Calculated properties

- Cu₂MgGeSe₄ (space group #121): r²SCAN isochoric heat capacity (50 K) 67.2 J/(mol K), isochoric heat capacity (100 K) 129.6 J/(mol K), isochoric heat capacity (200 K) 176.0 J/(mol K), isochoric heat capacity (298 K) 188.0 J/(mol K), isochoric heat capacity (600 K) 196.8 J/(mol K), isochoric heat capacity (1000 K) 198.4 J/(mol K)
- Ti₄WCo₅ (space group #123): r²SCAN energy above hull 37 meV/atom, cohesive energy 5.32 eV/atom, states at Fermi level 0.54 per eV per atom, unenhanced Sommerfeld coefficient 12.7 mJ/(mol K²), density 8.32 g/cm³, formation energy with spin-orbit coupling -0.287 eV/atom
- LaRh₂Si₂ (space group #129): r²SCAN energy above hull 46 meV/atom, cohesive energy 5.91 eV/atom, states at Fermi level 0.60 per eV per atom, unenhanced Sommerfeld coefficient 7.10 mJ/(mol K²), density 7.59 g/cm³
- Hg3ZrSe2Cl6 (space group P21/c): r2SCAN+rVV10 vibrational entropy (50 K) 106 J/(mol K), vibrational entropy (100 K) 226 J/(mol K), vibrational entropy (200 K) 395 J/(mol K), vibrational entropy (298 K) 506 J/(mol K), vibrational entropy (600 K) 710 J/(mol K), vibrational entropy (1000 K) 862 J/(mol K)
- Ba3MgGa4 (space group Pmmn): r²SCAN energy above hull 91 meV/atom, cohesive energy 2.79 eV/atom, states at Fermi level 0.37 per eV per atom, unenhanced Sommerfeld coefficient 7.04 mJ/(mol K²), density 4.77 g/cm³
- Ti₆MoPd (space group #139): r²SCAN energy above hull 56 meV/atom, cohesive energy 4.89 eV/atom, states at Fermi level 1.13 per eV per atom, unenhanced Sommerfeld coefficient 21.28 mJ/(mol K²), density 6.19 g/cm³
- HfTi2O (space group Cmmm): PBEsol+DMFT electronic heat capacity coefficient γ 5.944 mJ/(mol K²)
- NiOTe (space group #129): r²SCAN energy above hull 278 meV/atom, cohesive energy 3.76 eV/atom, states at Fermi level 0.25 per eV per atom, unenhanced Sommerfeld coefficient 1.74 mJ/(mol K²), density 6.39 g/cm³, formation energy with spin-orbit coupling -0.500 eV/atom
- Ca2Mg3Ag2 (space group C2/m): r²SCAN energy above hull 3 meV/atom, cohesive energy 2.38 eV/atom, states at Fermi level 0.46 per eV per atom, unenhanced Sommerfeld coefficient 7.63 mJ/(mol K²), density 3.54 g/cm³
- Y2CuAu (space group Fm-3m): r²SCAN mean linear thermal expansion coefficient at 300 K 12.77 10⁻⁶/K, mean Grüneisen parameter at 300 K 1.762, heat capacity at constant pressure at 300 K 101.24 J/(mol K), entropy at 298.15 K 188.04 J/(mol K)
- Ca₂Au₃Al₄Sn (space group #115): r²SCAN energy above hull 58 meV/atom, cohesive energy 3.80 eV/atom, states at Fermi level 0.38 per eV per atom, unenhanced Sommerfeld coefficient 9.1 mJ/(mol K²), density 7.15 g/cm³, formation energy with spin-orbit coupling -0.619 eV/atom
- MgAuSb (space group F-43m): PET-OMAD-S (machine-learned potential) mean linear thermal expansion coefficient at 300 K 18.58 10⁻⁶/K, mean Grüneisen parameter at 300 K 2.206, heat capacity at constant pressure at 300 K 74.58 J/(mol K), entropy at 298.15 K 120.30 J/(mol K)
- WTi₅ZrN₇ (space group #160): PBEsol+DMFT electronic heat capacity coefficient γ 16.91 mJ/(mol K²)
- La₂ScIr₄Ge₃ (space group #115): r²SCAN energy above hull 18 meV/atom, cohesive energy 6.13 eV/atom, states at Fermi level 0.50 per eV per atom, unenhanced Sommerfeld coefficient 11.8 mJ/(mol K²), density 11.31 g/cm³, formation energy with spin-orbit coupling -0.918 eV/atom
- Sc3NiC4 (space group Immm): r²SCAN energy above hull 0.0 meV/atom, cohesive energy 6.44 eV/atom, states at Fermi level 0.21 per eV per atom, unenhanced Sommerfeld coefficient 4.00 mJ/(mol K²), density 4.52 g/cm³ [experiment: Sommerfeld coefficient = 7.704 mJ/(mol K²) (specific heat)]
- Cu₂HgSnTe₃Se (space group #8): r2SCAN+rVV10 isochoric heat capacity (50 K) 94.4 J/(mol K), isochoric heat capacity (100 K) 155.2 J/(mol K), isochoric heat capacity (200 K) 186.4 J/(mol K), isochoric heat capacity (298 K) 193.6 J/(mol K), isochoric heat capacity (600 K) 197.6 J/(mol K), isochoric heat capacity (1000 K) 199.2 J/(mol K)
- luzonite Cu₃AsS₄: r²SCAN vibrational entropy (50 K) 28.0 J/(mol K), vibrational entropy (100 K) 83.2 J/(mol K), vibrational entropy (200 K) 180.0 J/(mol K), vibrational entropy (298 K) 250.4 J/(mol K), vibrational entropy (600 K) 383.2 J/(mol K), vibrational entropy (1000 K) 483.2 J/(mol K) [experiment: Cu3AsS4 (Pmn21): standard entropy = 258 J/(mol K) (298.15 K, evaluated compilation)]
- La₂Pd₂Au₃ (space group #12), (010) biaxial strain, ε = -0.75%: PBEsol+DMFT electronic heat capacity coefficient γ 6.853 mJ/(mol K²)
- CoNi2Se4 (space group C2/m), +1% biaxial strain in the (010) plane, other dimensions held: PBEsol+DMFT electronic heat capacity coefficient γ 14.000 mJ/(mol K²)
- AlRhO3 (space group R3m): r2SCAN, quasi-harmonic to first order, at constant pressure, with the electrons' part, if any heat capacity at constant pressure at 300 K by r2SCAN 84.0 J/(mol K)
- LaZn2Ga (space group Amm2): r²SCAN energy above hull 66 meV/atom, cohesive energy 2.91 eV/atom, states at Fermi level 0.34 per eV per atom, unenhanced Sommerfeld coefficient 3.16 mJ/(mol K²), density 6.92 g/cm³
- MnRuSi₂ (space group #4): PBEsol+DMFT electronic heat capacity coefficient γ 20.536 mJ/(mol K²)
- CaTi₂Pt₂ (space group #139): PBEsol+DMFT electronic heat capacity coefficient γ 8.550 mJ/(mol K²)
- Sr₂IrGa₃ (space group #194): r²SCAN energy above hull 35 meV/atom, cohesive energy 3.78 eV/atom, states at Fermi level 0.43 per eV per atom, unenhanced Sommerfeld coefficient 6.06 mJ/(mol K²), density 7.53 g/cm³, formation energy with spin-orbit coupling -0.569 eV/atom